Computed values

* ZrNbCu in P4/nmm: DFT (r2SCAN) ε″ (interband, 3 eV) 20, ε″ (interband, 5 eV) 12
* Fe₆OF₁₁ in Amm2: r2SCAN+U shifted to the HSE06 gap refractive index for 589 nm light polarised parallel to the a-axis 1.84, refractive index along the b axis at 589 nm 1.62, c-axis refractive index at 589 nm 1.69
* Ti6Sn2B in Fm-3m: DFT (r2SCAN) average volume per atom 17 Å^3/atom
* SrPtAsO₆ in P312: DFT (r2SCAN) electric field gradient V_zz at Sr -7.72 ×10²¹ V/m², quadrupole asymmetry parameter for strontium 0.00, modulus of the strontium nuclear quadrupole coupling e²Qq/h 57.0 MHz, maximum strontium nuclear quadrupole resonance (NQR) frequency 9.49 MHz, electric field gradient V_zz at As 2.82 ×10²¹ V/m², quadrupole asymmetry parameter for arsenic 0.00
* Cu₂Ni₃Ge₂ in R3̄m, (101̄1) facet, 10.1 Å thick film: r2SCAN+rVV10 calculated VBM–CBM gap 0.0 eV
* YIn3N4 in R-3m: DFT (r2SCAN) crystallographic density D_x 7.67 g cm⁻³, formation energy with respect to competing phases 236 meV atom⁻¹, cohesive energy 4.14 eV atom⁻¹
* ordered SnTe₀.₂Se₀.₈ in C2/m: r2SCAN+rVV10 DOS-weighted average of E − E_F over occupied Te 5p states -3.41 eV, Se 4p orbital occupancy per atom 4.5, DOS-weighted average of E − E_F over occupied Se 4p states -3.66 eV
* Ca₂ZrNbN₄ in P2/m: DFT (r2SCAN) Zr 4d orbital occupancy per atom 2.2, DOS-weighted average of E − E_F over occupied Zr 4d states -4.44 eV, Nb 4d orbital occupancy per atom 3.1, DOS-weighted average of E − E_F over occupied Nb 4d states -4.52 eV, N 2p orbital occupancy per atom 4.4, DOS-weighted average of E − E_F over occupied N 2p states -4.03 eV
* LaHPo in P-6m2, H vacancy: r2SCAN with HSE06 band edges emission bandwidth at room temperature for hole capture by a center of charge 0 0.22 eV
* Pd₂ZnIn₄ in R3̄m: DFT (r2SCAN) density of states at the Fermi energy 0.39 per eV per atom
* CoMnO₄ in P1̄: hybrid DFT (HSE06) max. abs. magnetic moment per Mn atom (within atomic spheres) 2.54 Bohr magnetons, max. abs. magnetic moment per Co atom (within atomic spheres) 0.83 Bohr magnetons, max. abs. magnetic moment per O atom (within atomic spheres) 0.10 Bohr magnetons
* Mg₃MoN₄ in Pmn2₁: DFT (r2SCAN) effective mass of electrons 3.50 m0
* Y₆SeO₁₂ in R3̄, point defect Ca_Y: r2SCAN with HSE06 band edges ε(0/−1) − E_v 1.24 eV, E_c − ε(0/−1) 2.68 eV
* Ba2AuN in R-3m, holes: r2SCAN + SOC (remark: The undoped crystal's own electrons and holes change the coefficient by 10 μV/K or more up to 10¹⁸ per cm³ at 600 K and up to 10¹⁹ at 900 K, and the second set's often at heavier doping and lower temperature too. Those values, of which some even have their sign reversed, hang on the gap, and on giving electrons and holes the same relaxation time. r2SCAN usually makes a gap too narrow. HSE06 gives these bands a gap of 0.93 eV) peak thermoelectric power factor per relaxation time at room temperature 46 ×10¹⁰ W/(m K² s), peak thermoelectric power factor per relaxation time at 600 K 75 ×10¹⁰ W/(m K² s), peak thermoelectric power factor per relaxation time at 900 K 86 ×10¹⁰ W/(m K² s)
* amorphous Zr0.6Al0.4O1.54N0.17 on GaN: dielectric-dependent PBE0 (remark: a learned potential made the glass) calculated dielectric film band gap (E_g) 5.55 eV
* high-temperature clinoenstatite (MgSiO₃): DFT (r2SCAN) average Bader charge of Mg 1.77 e, average Bader charge of Si 3.33 e, average Bader charge of O -1.70 e
* Pd₁₂SiBi₃ in P4/mmm: DFT (r2SCAN) N(E_F) with SOC 0.64 per eV per atom
* La₂PBr₂ in C2/m: BEEF-vdW average volume per atom 33 Å^3/atom
* CdSiAsP in I2₁2₁2₁, point defect V_P: r2SCAN with HSE06 band edges (remark: further charges may be stable) ε(+3/+1) − E_v 0.16 eV, E_c − ε(+3/+1) 1.69 eV, ε(+1/0) − E_v 0.58 eV, E_c − ε(+1/0) 1.26 eV, ε(0/−1) − E_v 0.80 eV, E_c − ε(0/−1) 1.04 eV
* LiAuS₂ in C2/m, (100) facet, 10.1 Å thick film: SCAN (remark: doubtful: it includes the strain energy of another functional's geometry) surface energy σ 0.2 J/m^2
* In2Al2P3Sb in R3m: DFT (LDA) calculated lowest direct band-gap energy E_dir 0.401 eV
* MgZn₂S₂Te in Imm2, (100) facet, 4.0 Å thick film: DFT (PBEsol) surface ionization potential 5.4 eV
* Sc3Pd2Ga7 in Cmmm: DFT (r2SCAN) unscreened Drude ħω_p 4.27 eV, lowest principal unscreened plasma frequency 2.57 eV, first (lowest) plasmon energy 14.38 eV, LSPR quality factor −ε′/ε″ (λ = 633 nm) 0.12, percentage of solar radiation absorbed by an opaque slab 39 %, daylight transmittance of a 10 nm film 23 %
* Sc2Ti in C2/m: DFT (r2SCAN) Sc 3d orbital occupancy per atom 1.9, DOS-weighted average of E − E_F over occupied Sc 3d states -0.95 eV, Ti 3d orbital occupancy per atom 2.9, DOS-weighted average of E − E_F over occupied Ti 3d states -0.85 eV
* VRuAg2 in P4/nmm: PET-OMAD-S (machine-learned potential) average volume per atom 15 Å^3/atom
* YSi₂ in P6/mmm: DFT (LDA) average volume per atom 18 Å^3/atom; vs expt.: volume = 17.53 Å³/atom (diffraction)
* RuAl2 in Fddd, -0.5% biaxial strain in the (100) plane: MACE-MPA-0 (machine-learned potential) lowest Γ-point phonon frequency excluding acoustic modes (imaginary reported as negative) 130.3 cm⁻¹
* Sr₂MnTe₂F₂ in P4̄m2: DFT (r2SCAN) NN Sr–F separation 2.51 angstrom, NN Mn–Te separation 2.72 angstrom
* MnPtCr₂O₈ in Cmmm: DFT (r2SCAN) ⟨μ_spin(Mn)⟩ including induced moments 2.87 Bohr magnetons, ⟨μ_spin(Cr)⟩ including induced moments 1.94 Bohr magnetons
* MgSnTeO₆ in P321, electrons in the conduction band: HSE06 + SOC absolute Seebeck coefficient S(T = 300 K) at doping level N = 1e+18 cm⁻³ -354 uV/K, absolute Seebeck coefficient S(T = 300 K) at doping level N = 1e+19 cm⁻³ -169 uV/K, absolute Seebeck coefficient S(T = 300 K) at doping level N = 1e+20 cm⁻³ -48 uV/K
* YGe(001)/Cu₃TaSe₄(110): r2SCAN+rVV10 (remark: this method failed a lab check: work of separation) work of separation W_sep 1.25 J/m^2
* rhombohedral LaAlO₃, point defect V_O: DD-RSH-CAM (remark: further charges may be stable) zero-phonon line for hole capture in charge state +1 4.28 eV, lattice relaxation energy for hole capture by the +1 charge state 1.21 eV, mean phonon energy of the q → q + 1 hole-capture transition with q = +1 64 meV, lower bound on the Huang–Rhys factor S for hole capture in charge state +1 18.9, classical barrier ΔE_b for non-radiative hole capture in the +1 charge state 1.94 eV, PL peak position for radiative hole capture by the +1 charge state 3.07 eV